DFT results

SCAN run on SnRuLa₃ (space group Pm-3m) finished: volume per atom = 32 Å3/atom
r2SCAN+D3(BJ)-ATM run on Ti₂In₂O₇ (space group C2/m) finished: volume per atom = 14 Å3/atom
PBEsol run on Hg3SSeTe (space group P3m1) finished: volume per atom = 29 Å3/atom
r2SCAN+U run on Ca(VₓSc₁₋ₓ)₂O₄ (x = 0.125) (space group P2₁/c), random solid solution finished: volume per atom = 12 Å3/atom
PET-OMAD-S+D3(BJ) (machine-learned potential) run on strontium orthovanadate (space group C2) finished: volume per atom = 13 Å3/atom; vs experimental value: Sr3V2O8 (R-3m): volume = 14.10 Å³/atom (diffraction)
r²SCAN run on ordered In₀.₁₂₅Ga₀.₈₇₅N (space group Cm) finished: volume per atom = 12 Å3/atom
MACE-MPA-0 (machine-learned potential) run on Pd4In (space group Imma) finished: volume per atom = 17 Å3/atom
r²SCAN run on ZnAgY₂As₂O₂ (space group P-4m2) finished: volume per atom = 18 Å3/atom
r²SCAN run on Ta3Ni2Ga (space group P-3m1) finished: volume per atom = 15 Å3/atom
r²SCAN run on Li4Pt3Si (space group R32) finished: volume per atom = 14 Å3/atom
r2SCAN+U run on Mn₃OF₅ (space group P1) finished: volume per atom = 12 Å3/atom
vdW-DF-cx run on NbNO2F6 (space group C2/m), at 1 GPa finished: volume per atom = 12 Å3/atom